Computed values

inverse spinel NiFe2O4 (space group Imma)
functional: DFT (r2SCAN)
largest atomic magnetic moment: 3.82 μB
spontaneous magnetization: 0.33 T
energy gain of the FM state over the most stable alternative spin configuration: -300 meV per magnetic atom
expt.: NiFe2O4 (inverse spinel, Fd-3m): ordered moment = 4.86 μB (for Fe, tetrahedral A site, neutron diffraction); NiFe2O4 (spinel, Fd-3m): saturation magnetisation = 0.34 T (293 K)

potassium titanium fluoride KTi2F7 (space group I4/mmm)
functional: r2SCAN+U
largest atomic magnetic moment: 0.66 μB
spontaneous magnetization: 0.00 T
energy gain of the FM state over the most stable alternative spin configuration: -15 meV per magnetic atom

L12 AlNi3
functional: DFT (r2SCAN)
largest atomic magnetic moment: 0.36 μB
spontaneous magnetization: 0.24 T
Fermi-level spin polarization magnitude: 60 %
energy gain of the FM state over the most stable alternative spin configuration: 27 meV per magnetic atom
expt.: ordered moment = 0.075 μB (cubic Cu3Au type (L1_2), for Ni, magnetisation), saturation moment per atom = 0.0575 μB (L12)

FeO2H2F (space group Cc)
functional: DFT (r2SCAN)
largest atomic magnetic moment: 3.91 μB
spontaneous magnetization: 0.00 T
energy gain of the FM state over the most stable alternative spin configuration: -206 meV per magnetic atom

zinc cobalt oxide ZnCo4O5 (space group I-4m2)
functional: r2SCAN+U
largest atomic magnetic moment: 2.45 μB
spontaneous magnetization: 0.00 T
energy gain of the FM state over the most stable alternative spin configuration: -77 meV per magnetic atom

potassium manganese fluoride K4Mn3F11 (space group P4mm)
functional: r2SCAN+U
largest atomic magnetic moment: 4.21 μB
spontaneous magnetization: 0.16 T
energy gain of the FM state over the most stable alternative spin configuration: -28 meV per magnetic atom

cesium lithium neptunium sulfide CsLiNpS3 (space group Cmcm)
functional: DFT (r2SCAN)
largest atomic magnetic moment: 2.93 μB
spontaneous magnetization: 0.00 T

K2BiCl6 (space group P21/c)
functional: DFT (r2SCAN)
largest atomic magnetic moment: 0.13 μB
spontaneous magnetization: 0.04 T
Fermi-level spin polarization magnitude: 26 %
energy gain of the FM state over the most stable alternative spin configuration: 5 meV per magnetic atom

copper platinum oxide CuPtO2 (space group I4_122)
functional: DFT (r2SCAN)
largest atomic magnetic moment: 0.59 μB
spontaneous magnetization: 0.00 T
energy gain of the FM state over the most stable alternative spin configuration: -21 meV per magnetic atom

cobalt uranium oxide CoU2O6 (space group P321)
functional: r2SCAN+U
largest atomic magnetic moment: 2.61 μB
spontaneous magnetization: 0.10 T
energy gain of the FM state over the most stable alternative spin configuration: -5 meV per magnetic atom

Li3FeP2 (space group Pn-3m)
functional: DFT (r2SCAN)
largest atomic magnetic moment: 3.32 μB
spontaneous magnetization: 0.00 T
energy gain of the FM state over the most stable alternative spin configuration: -468 meV per magnetic atom

Ni3MoTe4 (space group P-43m)
functional: DFT (r2SCAN)
largest atomic magnetic moment: 0.37 μB
spontaneous magnetization: 0.10 T
Fermi-level spin polarization magnitude: 66 %
energy gain of the FM state over the most stable alternative spin configuration: 23 meV per magnetic atom